Simulation summary

MgCoF6 (R-3) by r2SCAN+U -> modulus of rigidity (G) 39 GPa, Young's modulus of elasticity 88 GPa
Li2(N2H4)(BH4)2 (P212121) by r2SCAN+rVV10 -> Li-projected ⟨ω_ph⟩ 323 cm⁻¹, B-projected ⟨ω_ph⟩ 565 cm⁻¹, N-projected ⟨ω_ph⟩ 590 cm⁻¹, H-projected ⟨ω_ph⟩ 1471 cm⁻¹
LaVO4 (P2_1/c), at 600 K by DFT-r2SCAN -> Λ_median of heat-carrying phonons 4.5 nm, median group speed of heat-conducting phonon modes 2.2 km s⁻¹, median relaxation time of heat-carrying phonons 1.7 ps
low quartz (SiO2) by DFT-PBEsol -> cell volume per atom 12.8 Å³/atom; vs lab value: volume = 13.03 Å³/atom (diffraction)
K2NaIrH6 (Fm-3m), +1.6% biaxial strain in the (110) plane by DFT-PBEsol -> calculated E_g 2.37 eV
Y3Ru4Si12 (Cmce), neutral silicon-site vacancy (VSi), site 8d at 0.29 0 0, Si-rich by DFT-r2SCAN -> unrelaxed defect formation energy 1.34 eV, change in total magnetic moment 0.0 μ_B
CsCd2InCl6 (Cmcm) by r2SCAN+rVV10 -> per-atom electron population of the occupied Cs(5p) states 6.0, band center ε_5p − E_VBM of occupied Cs states -6.91 eV, per-atom electron population of the occupied Cd(4d) states 10, band center ε_4d − E_VBM of occupied Cd states -7.80 eV, per-atom electron population of the occupied In(5s) states 1.9, band center ε_5s − E_VBM of occupied In states -1.77 eV
CaInF5 (C2/c), indium-site tin (SnIn) by r2SCAN with HSE06 band edges -> ZPL for capture of a valence-band hole (initial charge state -1) 5.33 eV, relaxation energy for hole capture in charge state -1 2.17 eV, mean phonon energy E_ph for capture of a hole by the -1 charge state 44 meV, free-to-bound emission peak (radiative hole capture, initial q = -1) 3.16 eV, emission FWHM at 300 K for hole capture in charge state -1 0.87 eV
beta-OsP4 (P-1) by DFT-r2SCAN -> static relative permittivity 18.9
FeCo4Al3 (P4/mmm) by MACE-MPA-0 (machine-learned potential) -> frequency of the lowest Γ-point optical mode (negative values denote imaginary frequencies) 118.3 cm⁻¹
Ir3GaAl2 (P4/mmm) by DFT-r2SCAN -> bulk elastic modulus 251 GPa
FeCu5Au6 (Immm) by DFT-r2SCAN -> density of states at the Fermi energy including spin-orbit interaction 0.33 per eV per atom